Simulation summary

1. Bi2Ga4O9 (Pbam): DFT (r2SCAN) bulk modulus of elasticity 103 GPa [experiment: bulk modulus = 102 GPa (synchrotron powder XRD in diamond anvil cell)]